Calculated properties

Measurements on TlI (Cmcm) find a density of 7.09 g/cm³ (specific gravity) and a cohesive energy of 425 kJ/mol (heats of formation). When TlI (thallium iodide) [Cmcm, orthorhombic] is calculated with PBE, the density is 6.48 g/cm³ and the cohesive energy is 2.32 eV/atom. When the Ba-Rh-Bi compound Ba8RhBi [R-3, rhombohedral] is calculated with r²SCAN, the energy of formation is -0.32 eV/atom. We ran r²SCAN on TiNbGe (titanium niobium germanide) [P3m1, trigonal] and found that its resistivity times mean free path, ρλ (in the basal plane) is 10.92 10⁻¹⁶ Ω m² and its resistivity times mean free path, ρλ (along c) is 52.19 10⁻¹⁶ Ω m². When La5Pt2Ge (lanthanum platinum germanide) [I4/mcm, tetragonal] (non-spin-polarized) is calculated with PBE, the energy of formation is -0.83 eV/atom. Experiment gives LiI (Fm-3m) a bulk modulus of 16.84 GPa (NaCl structure, Murnaghan fit to 45 kbar, piston displacement compression). We ran PBEsol on LiI (lithium iodide) [Fm-3m, cubic] and found that its bulk modulus is 23 GPa. When LuNiSn4 [Cmcm] (wavelength: 633, thickness: 10) is calculated with PBEsol, the least plasma energy over polarisations is 2.73 eV, the ratio of the second-greatest to the greatest of the three principal plasma energies is 0.89, the reflectance at 633 nm is 65 %, the plasmonic quality −ε1/ε2 at 633 nm is 0.29, the lightness L* is 84 and the redness a* is -2. We ran r2SCAN with independent particles and HSE06's gap on MoSeBr [F-43m, cubic] and found that its limiting solar efficiency of a film 50 nm thick is 10.9 %. Experiment gives Li (Im-3m) a volume of 21.61 Å³/atom (293 K, diffraction). When bcc Li (initial structure: BCC) is calculated with PBEsol, the volume is 20.3 Å³/atom. We ran PBE on the Nd-Au-Sn compound NdAuSn [F-43m, cubic] and found that its energy of formation is -0.85 eV/atom. We ran r2SCAN+rVV10 on graţianite (Bi2MnS4) and found that its density is 6.11 g/cm³, its energy above competing phases is -2 meV/atom and its cohesive energy is 3.62 eV/atom. In experiments on NbIr3 (Pm-3m), the volume is 14.75 Å³/atom (diffraction). When NbIr3 [Pm-3m] is calculated with revPBE, the volume is 15.2 Å³/atom. We ran HSEsol on Cs2MgPd2Se4 [Fmmm] and found that its net moment is 0.00 μB/atom. We ran vdW-DF on Ta2NbC3 (tantalum niobium carbide) [P-62c, hexagonal] and found that its computed band gap is 0.00 eV. When Ba2EuBiO6 [R-3] is calculated with r²SCAN (remark: the magnetic order is undecided), the largest atomic moment is 5.91 μB, the magnetisation is 0.43 T and the lead of parallel spins over the best other order is 0.0 meV per magnetic atom. We ran r²SCAN on (H3O)LiSeO4 [Cc, monoclinic] and found that its electronic permittivity is 2.30, its lowest optical vibration at Γ is 28 cm⁻¹ and its highest vibration at Γ, with the longitudinal shift is 2958 cm⁻¹. When CaAuZn2P2 (calcium gold zinc phosphide) [P6_3/mmc, hexagonal] (wavelength: 633, thickness: 10) is calculated with PBEsol, the yellowness b* is -7, the chroma C* is 7, the share of sunlight that a flat surface absorbs is 61 %, the share of daylight that a film 10 nm thick passes is 30 % and the width of the hyperbolic range of photon energy is 0.22 eV. We ran r2SCAN+rVV10 on TiMn2Ni3Sb3 (titanium manganese nickel antimonide) [Imm2, orthorhombic] and found that its energy of formation is -0.48 eV/atom. When MoS2 [P63/mmc] is calculated with HSE06+D3, the computed band gap is 1.23 eV. Experiment gives AgBr (Fm-3m) a volume of 24.07 Å³/atom (diffraction). We ran PBEsol on rock-salt AgBr [Fm-3m, cubic] and found that its volume is 22.8 Å³/atom. When Ba2IrH5 (barium iridium hydride) [Pmn2_1, orthorhombic] is calculated with HSE06 with spin-orbit coupling, the spin splitting at the conduction edge in HSE06 is 46 meV, the band gap with spin-orbit coupling in HSE06 is 1.25 eV, the share of the valence edge's spins on one axis in HSE06 is 100 %, the spin splitting at the valence edge in HSE06 is 26 meV, the Rashba coefficient of the valence edge in HSE06 is 0.25 eV Å and the excess of the least direct gap over the band gap with spin-orbit coupling in HSE06 is 0.06 eV. When LaB6 [Pm-3m] (at 2.5 GPa) is calculated with PW91, the density of states within about 0.2 eV of the Fermi level is 0.129 states/eV per atom. We ran r²SCAN on ZrTi3Be3Si3 [Amm2] and found that its bulk modulus is 141 GPa. When Li2TlVO4 (lithium thallium vanadium oxide) [I-42m, tetragonal] is calculated with r2SCAN+rVV10, the net moment is 0.00 μB/atom. When zinc-blende AlP (P = 3 GPa) is calculated with PBEsol, the volume is 19.8 Å³/atom. We ran PBE on the Sc-Fe-Co compound ScFeCo [Imma, orthorhombic] and found that its energy of formation is -0.33 eV/atom. We ran r2SCAN+rVV10, for the best-conducting or the mean polarisation on the Ba-Sr-Pt-Hg compound Ba3SrPtHg3 [R-3m, rhombohedral] and found that its energy of the lowest plasmon for the best-conducting or the mean polarisation is 7.03 eV. We ran r2SCAN+rVV10 on PdAl2S4 (palladium aluminum sulfide) [P4_2/mnm, tetragonal] and found that its density is 3.19 g/cm³ and its cohesive energy is 4.44 eV/atom. When Ba2AuSb2Cl [Pm, monoclinic] is calculated with r2SCAN+rVV10, the density is 6.46 g/cm³, the energy above competing phases is 214 meV/atom, the cohesive energy is 3.83 eV/atom and the states at Fermi level is 0.05 per eV per atom. As measured, CuScO2 (R-3m) has a volume of 12.75 Å³/atom (diffraction). We ran r2SCAN+rVV10 on delafossite CuScO2 [R-3m, rhombohedral] and found that its volume is 12.6 Å³/atom. As measured, Ir (Fm-3m) has a product of resistivity and mean free path of 3.8 10⁻¹⁶ Ω m² (film, 295 K, by Fuchs' model, Fuchs-Sondheimer fit of resistivity against thickness). When fcc Ir [Fm-3m] (+1.5% biaxial strain in the (001) plane) is calculated with PBEsol, the density of states within about 0.2 eV of the Fermi level is 0.926 states/eV per atom, the mean Fermi velocity is 7.772 10⁵ m/s, the Drude plasma energy (mean over directions) is 10.56 eV, the Drude plasma energy (in the basal plane) is 10.62 eV, the Drude plasma energy (along c) is 10.45 eV and the resistivity times mean free path, ρλ (mean over directions) is 3.709 10⁻¹⁶ Ω m². Experiment gives ZnSe (F-43m) a shear modulus of 29.1 GPa, a Young's modulus of 67 GPa (polycrystal, standard CVD), a C11 of 85 GPa (cubic, single crystal, 298 K), a C12 of 52.4 GPa (zinc blende) and a C44 of 40.7 GPa (cubic, single crystal, 298 K). We ran PBEsol on ZnSe (zinc selenide) and found that its shear modulus (Hill average) is 28.72 GPa, its Young's modulus (Hill average) is 75.23 GPa, its elastic constant C11 is 89.62 GPa, its elastic constant C12 is 54.05 GPa and its elastic constant C44 is 39.61 GPa. When AgPbO2 (silver lead oxide) [C2/m, monoclinic] is calculated with HSE06, the computed band gap is 1.19 eV.